Simulation summary

Task: estimate the r2SCAN+rVV10 shifted to the HSE06 gap result for Br4 Cd1 Cs1 Rb1 [P21/m, No. 11].
Answer: threshold energy for direct absorption of 1 per micrometer 4.47 eV, theoretical onset energy in excess of the band gap E$_{g}$ 0.07 eV, threshold energy for direct absorption of 10 per micrometer 5.19 eV, direct optical absorption coefficient α at λ = 589 nm 0.00 per μm and maximum theoretical PV efficiency for a 0.5-micrometer-thick absorber (direct absorption only) 0.0 %

Q: What does r2SCAN+D3(BJ) give for the (100) surface of YB2C [Pbam] (10.0 Å film)?
A: The average DOS within approximately ±0.2 eV of the Fermi level is 0.195 states/eV per atom.

Task: estimate the DFT-r2SCAN result for VMo11 [Immm].
Answer: small-sphere absorption in water over the 400–700 nm range 9.2 μm²/μm³ and small-sphere absorption in water over the 700–1350 nm range 4.1 μm²/μm³

Task: estimate the vdW-DF2 result for MgCdZn2O4 [Pmm2].
Answer: formation enthalpy -2.09 eV atom⁻¹

Q: What does DFT-HSE06 give for rubidium actinium neptunium selenide (Rb$_{3}$Ac$_{2}$NpSe$_{6}$) [C2/m, monoclinic]?
A: The theoretical smallest direct gap is 2.44 eV.

Task: estimate the DFT-HSE06 result for platinum lead fluoride (PtPbF$_{6}$) [R$\bar{3}$, rhombohedral].
Answer: CBM effective mass 0.92 m_e

Q: What does DFT-r2SCAN give for the Nb-Co-Zn compound NbCo$_{4}$Zn [F$\bar{4}$3m, cubic]?
A: The magnetization M is 0.90 μ_B/atom.

Task: estimate the DFT-r2SCAN result for La4Rh3Ga [Pmm2].
Answer: V$_{zz}$ at the Ga nucleus 6.55 ×10²¹ V/m², η$_{Q}$(Ga) 0.12, absolute value of eQV_zz/h at the gallium nucleus 27.1 MHz and frequency of the uppermost Ga NQR line 13.6 MHz

Q: What does DFT-r2SCAN give for scandium tin bismuth nitride (Sc$_{4}$SnBiN) [Cmcm, orthorhombic]?
A: The shear modulus μ is 45.7 GPa, the Young's modulus (Y) is 116 GPa, the ν is 0.27, the crystallographic density D$_{x}$ is 5.97 g cm⁻³, the bulk modulus is 86.1 GPa and the universal anisotropy index (5G_V/G$_{R}$ + K$_{V}$/K$_{R}$ − 6) is 1.1.

Q: What does DFT-r2SCAN give for scandium zirconium carbide (ScZrC) [C2/m, monoclinic]?
A: The average atomic basin volume of scandium from Bader analysis is 12.7 Å³, the average atomic basin volume of zirconium from Bader analysis is 22.7 Å³ and the average atomic basin volume of carbon from Bader analysis is 16.9 Å³.

Q: What does DFT-r2SCAN give for Ti$_{3}$InC$_{2}$ MAX phase?
A: The stiffness matrix element C$_{11}$ is 363 GPa, the stiffness matrix element C$_{12}$ is 84.8 GPa, the stiffness matrix element C$_{13}$ is 66.6 GPa, the stiffness matrix element C$_{33}$ is 295 GPa and the stiffness matrix element C$_{44}$ is 105 GPa.

Q: What does DFT-r2SCAN give for the (110) surface of D022 VNi$_{3}$ (non-spin-polarized)?
A: The surface formation energy is 2.99 J m-2.

Q: What does r2SCAN+rVV10 with HSE06 band edges give for the ZnTe(110)/Na$_{2}$Se(111) interface, lattice match 3?
A: The valence band lineup (ZnTe measured from Na$_{2}$Se) is -0.558 eV and the conduction band lineup (ZnTe measured from Na$_{2}$Se) is -1.47 eV.

Q: What does DFT-r2SCAN give for barium platinum gallium silicide (Ba$_{2}$Pt$_{6}$GaSi) [R$\bar{3}$m, rhombohedral]?
A: The plasma frequency is 3.31 eV, the Fermi velocity v$_{F}$ (rms) is 4.21 ×10⁵ m/s, the ρλ is 23.2 ×10⁻¹⁶ Ω m², the lowest Drude plasma frequency is 1.72 eV, the ω$_{p}$,max is 3.86 eV and the ρ × λ (best axis) is 17.7 ×10⁻¹⁶ Ω m².

Q: What does DFT-r2SCAN give for the Mn-Al compound MnAl$_{3}$ [I4/mmm, tetragonal]?
A: The atomic volume is 14.4 Å³ per atom.

Task: estimate the r2SCAN+U+rVV10 result for Tl$_{2}$FeSbF$_{6}$ [P2$_{1}$/m, monoclinic].
Answer: hull distance 179 meV atom⁻¹, crystallographic density D$_{x}$ 6.72 g cm⁻³ and formation energy per atom including spin-orbit coupling -2.006 eV atom⁻¹

Task: estimate the r2SCAN+rVV10 result for rubidium europium chloride (RbEuCl$_{3}$) [R3c, rhombohedral].
Answer: hull distance 53 meV atom⁻¹, atomisation energy per atom 4.02 eV atom⁻¹ and crystallographic density D$_{x}$ 3.46 g cm⁻³

Q: What does r2SCAN+rVV10 give for HfP$_{2}$S$_{6}$ [R3, rhombohedral] (at T = 300 K)?
A: The frequency below which phonons contribute 50% of κ$_{L}$ is 40 1/cm and the frequency below which phonons contribute 90% of κ$_{L}$ is 75 1/cm.

Task: estimate the DFT-r2SCAN result for C14 Mo$_{2}$Co$_{3}$Si.
Answer: V$_{zz}$ at the Mo nucleus -6.22 ×10²¹ V/m², η$_{Q}$(Mo) 0.03, absolute value of eQV_zz/h at the molybdenum nucleus 3.31 MHz, frequency of the uppermost Mo NQR line 0.993 MHz, V$_{zz}$ at the Co nucleus -3.88 ×10²¹ V/m² and η$_{Q}$(Co) 0.11

Task: estimate the DFT-HSE06 result for a Zn-on-Ag antisite defect in kesterite Ag$_{2}$ZnSnTe$_{4}$ (2a position with (x, y, z) = (0, 0, 0)).
Answer: donor level (+1/0) above E$_{v}$ 0.87 eV and donor level (+1/0) below E$_{c}$ 0.01 eV

Q: What does DFT-r2SCAN give for the Ba-In-Ga compound Ba$_{3}$In$_{7}$Ga$_{4}$ [C2/m, monoclinic]?
A: The minimum indium–gallium bond distance d$_{min}$ is 2.82 Å and the minimum barium–gallium bond distance d$_{min}$ is 3.42 Å.

Q: What does DFT-r2SCAN give for the (010) surface of LaAsS [Pnma, orthorhombic] (3.9 Å thin film)?
A: The mean nearest-neighbour distance is 2.684 Å, the slab thickness between the outermost nuclei is 3.103 Å and the shortest interatomic distance is 2.538 Å.

Q: What does DFT (LDA) give for BiCuOSe (bismuth copper selenium oxide) [P4/nmm, tetragonal]?
A: The unit-cell edge length a is 3.858 Å and the c is 8.816 Å.
Measurements on BiCuOSe (P4/nmm) find a = 3.921, c = 8.913 Å (ZrCuSiAs-type tetragonal, powder, XRD refinement).

Task: estimate the r2SCAN+SOC result for the Ni-Rh compound Ni$_{3}$Rh$_{2}$ [Immm, orthorhombic].
Answer: magnetic anisotropy constant K 2.59 MJ/m³, magnetocrystalline anisotropy energy 0.20 meV per magnetic atom, magnetocrystalline anisotropy field μ₀H_A 7.4 T, magnetic hardness parameter κ 2.05, theoretical maximum energy product 154 kJ/m³ and magnetic polarization J (spin only) 0.88 T

Task: estimate the DFT-r2SCAN result for potassium copper magnesium chloride (K$_{3}$CuMg$_{2}$Cl$_{9}$) [C2/m, monoclinic].
Answer: minimum copper–chlorine bond distance d$_{min}$ 2.25 Å, minimum magnesium–chlorine bond distance d$_{min}$ 2.45 Å and minimum potassium–chlorine bond distance d$_{min}$ 3.14 Å

Q: What does DFT-r2SCAN give for niobium nickel antimonide (NbNi$_{6}$Sb) [Pmm2, orthorhombic]?
A: The ε$_{2}$^inter(3 eV) is 18 and the ε$_{2}$^inter(5 eV) is 9.1.

Q: What does DFT-r2SCAN give for SrGeN2 [Pbca]?
A: The minimum germanium–nitrogen bond distance d$_{min}$ is 1.86 Å and the minimum strontium–nitrogen bond distance d$_{min}$ is 2.55 Å.

Task: estimate the DFT-r2SCAN result for the Ni-Pd-Pt compound Ni$_{2}$PdPt [P4/mmm, tetragonal].
Answer: Ni 3d contribution to N(E$_{F}$) in states per eV per Ni atom 1.64, Pd 4d contribution to N(E$_{F}$) in states per eV per Pd atom 0.56 and Pt 5d contribution to N(E$_{F}$) in states per eV per Pt atom 0.59

Q: What does r2SCAN+SOC give for electrons in aluminum telluride (Al$_{2}$Te$_{5}$) [C2/m, monoclinic] (remark: The undoped crystal's own electrons and holes change the coefficient by 10 μV/K or more up to 10¹⁸ per cm³ at 900 K, and the second set's often at heavier doping and lower temperature too. Those values hang on the gap, and on giving electrons and holes the same relaxation time. r2SCAN usually makes a gap too narrow. HSE06 gives these bands a gap of 1.38 eV)?
A: The maximum PF/τ at room temperature with a Seebeck coefficient of at least 100 μV/K in magnitude is 4.7 ×10¹⁰ W/(m K² s) and the maximum PF/τ at 600 K with a Seebeck coefficient of at least 100 μV/K in magnitude is 18 ×10¹⁰ W/(m K² s).

Q: What does DFT-r2SCAN give for the Ba-Ag-Zn compound BaAg$_{2}$Zn$_{4}$ [I4/mmm, tetragonal]?
A: The V$_{zz}$ at the Ba nucleus is -2.60 ×10²¹ V/m², the η$_{Q}$(Ba) is 0.00, the absolute value of eQV_zz/h at the barium nucleus is 14.8 MHz, the frequency of the uppermost Ba NQR line is 7.42 MHz, the V$_{zz}$ at the Ag nucleus is -2.01 ×10²¹ V/m² and the η$_{Q}$(Ag) is 0.00.

Q: What does DFT-r2SCAN give for CuGaTeS [I2$_{1}$2$_{1}$2$_{1}$, orthorhombic]?
A: The static dielectric constant is 12.3.

Task: estimate the DFT-r2SCAN result for the Mg-Hf-Rh compound Mg$_{3}$HfRh$_{4}$ [P4/mmm, tetragonal].
Answer: reflectance at a wavelength of 450 nm 51 %, reflectance at a wavelength of 550 nm 57 %, reflectance at a wavelength of 633 nm 58 % and reflectance at a wavelength of 650 nm 58 %